MgCd$_{3}$Se$_{4}$ (#215) / r2SCAN+rVV10 with HSE06 band edges / p-type doping limit above the VBM: 0.05 eV / n-type doping limit below the CBM: -0.66 eV
HgGaSbTe (#160), free carriers (electrons) / r2SCAN+SOC (remark: The undoped crystal's own electrons and holes change the coefficient by 10 μV/K or more up to 10¹⁸ per cm³ at 300 K, up to 10¹⁹ at 600 K and up to 10¹⁹ at 900 K, and the second set's often at heavier doping and lower temperature too. Those values hang on the gap, and on giving electrons and holes the same relaxation time. r2SCAN can close a real gap. HSE06 gives these bands a gap of 0.01 eV) / maximum S²σ/τ at room temperature for abs(S) ≥ 100 μV/K: 0.97 ×10¹⁰ W/(m K² s) / maximum S²σ/τ at 600 K for abs(S) ≥ 100 μV/K: 23 ×10¹⁰ W/(m K² s)
CsTbZnSe$_{3}$ (#63) / r2SCAN and r2SCAN+rVV10 / highest polar LO phonon frequency: 245 cm-1
Fr4PdSi2O7 (P-1) / r2SCAN meta-GGA / principal EFG component V$_{zz}$ at the Si site: -3.87 ×10²¹ V/m² / EFG asymmetry parameter η at the Si site: 0.34
Rb$_{2}$U$_{3}$TcO$_{12}$ (#166) / r2SCAN meta-GGA / m(U): 0.10 Bohr magnetons / m(Tc): 1.58 Bohr magnetons
Ti$_{8}$NiCu$_{3}$ (#123) / r2SCAN meta-GGA / mean Bader basin volume V$_{Bader}$ of Ti: 13.0 Å3 / mean Bader basin volume V$_{Bader}$ of Ni: 17.5 Å3 / mean Bader basin volume V$_{Bader}$ of Cu: 18.1 Å3
half-Heusler TiNiSn (#216) / rev-vdW-DF2 / shear modulus of a randomly oriented polycrystal: 69.6 GPa / isotropic modulus of elasticity E: 177 GPa / isotropic Poisson's ratio: 0.273 / elastic stiffness c11: 228 GPa / elastic stiffness c12: 80.6 GPa / elastic stiffness c13: 80.6 GPa; vs experiment: shear modulus 67.5 GPa (half-Heusler, isotropic polycrystal, printed as c44, RUS), Young's modulus 171.6 GPa (half-Heusler, polycrystal, RUS), Poisson's ratio 0.271 (half-Heusler, polycrystal, RUS)
Cs2Ba3(P2O7)2 (P212121) / rVV10 / cell length a: 9.058 Å / unit-cell edge length b: 9.611 Å / unit-cell edge length c: 18.824 Å; vs experiment: a = 9.017, b = 9.606, c = 18.689 Å (296 K, diffraction, on the paper's own axes)